Simulation summary

We ran r2SCAN+D3(BJ)-ATM+SOC on C12H12N2Te2 [P-1, No. 2] (at 1 GPa) and found that its cell volume per atom is 10.6 A^3/atom. In the lab, C12H12N2Te2 (P-1) at ambient pressure shows a volume of 11.63 Å³/atom (93 K, diffraction). When RbSrTlCl6 [P312, No. 149] is calculated with HSE06, the calculated band gap is 3.83 eV. When electrons in DyCl3 [Cmcm] is calculated with r2SCAN + spin-orbit coupling, the Seebeck coefficient at 300 K and a carrier concentration of 1e+18 cm⁻³ is -514 μV K⁻¹, the Seebeck coefficient at 300 K and a carrier concentration of 1e+19 cm⁻³ is -318 μV K⁻¹, the Seebeck coefficient at 300 K and a carrier concentration of 1e+20 cm⁻³ is -139 μV K⁻¹ and the Seebeck coefficient at 300 K and a carrier concentration of 1e+21 cm⁻³ is -37 μV K⁻¹. When Ti2Ru3Ni [R-3m, No. 166] is calculated with PBEsol, the cell volume per atom is 14.2 A^3/atom. We ran r2SCAN+rVV10 with HSE06 band edges on P-3m1 SrMg2Bi2(0001) on Fm-3m HfO2(111) and found that its VBM of SrMg2Bi2 relative to HfO2 is 4.88 eV and its CBM of SrMg2Bi2 relative to HfO2 is 0.01 eV. We ran r2SCAN on Nb6PdAu [Pm-3, No. 200] and found that its unscreened Drude plasma frequency ħω_p is 3.35 eV, its −Re(ε)/Im(ε) at a wavelength of 633 nm is 0.19, its αs (opaque sample) is 31 %, its visible transmittance T_vis at a film thickness of 10 nm is 12 % and its average imaginary part of the interband relative permittivity (800–2500 nm) is 74. We ran HLE17 on LuOBr [Pmmn] (on the lattice of ScOBr) and found that its calculated lowest direct bandgap is 5.870 eV. When Fr2Pd3US6 [Fmmm, No. 69] is calculated with r2SCAN+rVV10, the theoretical density is 6.17 g/cm³ and the E_form (SOC) is -1.129 eV/atom.